DFT results

* BaTb2NiO5 (Immm): r2SCAN+U shifted to the HSE06 gap (remark: 4f levels left out) onset of direct absorption at 1 per μm 4.55 eV, calculated onset above band gap 0.94 eV, onset of direct absorption at 10 per μm 5.05 eV, direct absorption at 589 nm 0.00 per μm, efficiency of an ideal solar cell 0.5 μm thick by direct absorption 0.0 %
* AcMn3Cr4O12 (Im-3): r2SCAN+U gap slope with pressure 7.6 meV/GPa, calculated gap slope with log volume -1.63 eV, calculated least direct gap slope with log volume -1.63 eV, log moment slope with log volume 0.28, hydrostatic bulk modulus 213 GPa
* Y3Ru2Zn (P4/mmm): DFT (PBEsol) lowest optical phonon at the zone centre (negative if imaginary) 69.22 cm⁻¹
* Ca3Cu2O4Cl2 (I4/mmm): r2SCAN shifted to the HSE06 gap refractive index at 589 nm (across c) 2.42, refractive index at 589 nm (along c) 1.89
* Ta4CoP (P4/mcc): DFT (r2SCAN) quadrupole coupling size (Co) 23.5 MHz, highest NQR line (Co) 5.05 MHz, field gradient Vzz (P) 7.04 ×10²¹ V/m², field gradient's asymmetry (P) 0.00
* Sr2ScO4 (I4/mmm): DFT (r2SCAN) calculated whole band gap of the insulating spin 5.09 eV
* W2Mo4C5Si (P3m1), vanadium replacing W (6-fold site), 25% V: DFT (PBEsol) density of states within about 0.4 eV of the Fermi level 0.395 states/eV per atom
* Au2In3Ga9 (Immm): DFT (r2SCAN) mean Bader basin volume (Au) 23.3 Å³, mean Bader basin volume (In) 23.0 Å³, mean Bader basin volume (Ga) 18.1 Å³
* In5Bi (Cmmm): DFT (r2SCAN) states at the Fermi level 0.43 per eV per atom
* W3MoTe2Se6 (P-6m2), at 300 K: r2SCAN+rVV10 median free path (heat carriers) 130 nm, median speed (heat carriers) 2.5 km/s, median lifetime (heat carriers) 46 ps
* Sr6Ag3N (P21/c): DFT (r2SCAN) resistivity times mean free path along worst axis 81.0 ×10⁻¹⁶ Ω m²
* Pb3CdCl8 (C222): r2SCAN+rVV10 volume 32 Å³ per atom
* CuCrO2 (P63/mmc), spins parallel: AM05 largest spin moment on one atom 2.800 μB; vs measured: CuCrO2 (R-3m): ordered moment 2.8 μB (single crystal, for Cr, 5 K, neutron diffraction)
* La2Pt4AuSb3 (P-4m2): DFT (r2SCAN) states at Fermi level with spin-orbit coupling 0.38 per eV per atom
* Mn4CoIr (P4/mmm): DFT (r2SCAN) bulk modulus 138 GPa
* Au6CuSn12 (R-3): DFT (r2SCAN) calculated band gap 0.0 eV
* ErBiO3(11-20) slab (R3c): DFT (r2SCAN) (remark: on (11−20), with the saddle 1.12 eV below the gas) barrier to splitting gaseous H2O in r2SCAN 0.00 eV
* WCr, (001) film, about 12 Å thick, with Ta for the outermost W: DFT (LDA) work function 4.5 eV
* Ca3Pt4Si4 (Immm): DFT (r2SCAN) colour CIELAB (L*) 79, colour CIELAB (a*) -1, colour CIELAB (b*) 4, colour CIELAB (C*) 5
* Sc2IrO6 (P42/mnm), at 300 K: DFT (r2SCAN) frequency below which heat is carried (50%) 73 cm-1, frequency below which heat is carried (90%) 155 cm-1
* AgTeO4 (C2/c): DFT (r2SCAN) energy above hull 84 meV/atom, cohesive energy 3.39 eV/atom, density 6.38 g/cm³, formation energy with spin-orbit coupling -0.629 eV/atom
* Ta2CSe2 (P-3m1): r2SCAN+rVV10 states at Fermi level with spin-orbit coupling 0.17 per eV per atom
* Ti4Zn2In5 (P2/m): DFT (r2SCAN) electrons per atom (filled shells, Ti 3d) 3.0, band centre from the Fermi level (filled shells, Ti 3d) -1.33 eV, electrons per atom (filled shells, Zn 3d) 9.9, band centre from the Fermi level (filled shells, Zn 3d) -7.52 eV, electrons per atom (filled shells, In 5s) 1.1, band centre from the Fermi level (filled shells, In 5s) -6.08 eV
* Rb2UBr6 (P21/c): r2SCAN+U density 4.22 g/cm³, energy above competing phases -57 meV/atom
* KNaSe6At2 (R3): DFT (PBEsol) lowest optical phonon at the zone centre (negative if imaginary) 11.74 cm⁻¹
* SnB2O3F2 (P31m), O-on-F antisite: r2SCAN+rVV10 with HSE06 band edges zero phonon line (electron capture at charge 0) 4.74 eV, relaxation energy (electron capture at charge 0) 1.14 eV, mean phonon energy (electron capture at charge 0) 74 meV, classical barrier to nonradiative capture (electron capture at charge 0) 2.87 eV, emission peak if radiative (electron capture at charge 0) 3.61 eV, emission width at 300 K (electron capture at charge 0) 0.72 eV
* CsHP2O6 (P-1): DFT (r2SCAN) field gradient Vzz (Cs) -8.37 ×10²¹ V/m², field gradient's asymmetry (Cs) 0.38, quadrupole coupling size (Cs) 0.694 MHz, highest NQR line (Cs) 0.147 MHz, field gradient Vzz (H) 1.64 ×10²¹ V/m², field gradient's asymmetry (H) 0.15
* HfTi3Mn8 (P3m1): DFT (r2SCAN) volume 15 Å³ per atom
* Nb5Ge3C (P63/mcm): DFT (r2SCAN) volume 15 Å³ per atom
* H3PO4 (P21/c): hybrid DFT (HSE06) calculated band gap 7.8 eV
* Gd2SiO5 (C2/c): DFT (r2SCAN) mean on site force constant (Gd) 228 N/m, mean on site force constant (Si) 733 N/m, mean on site force constant (O) 251 N/m
* TlV5S8 (Cm): DFT (r2SCAN) field gradient Vzz (Tl) -5.59 ×10²¹ V/m², field gradient's asymmetry (Tl) 0.53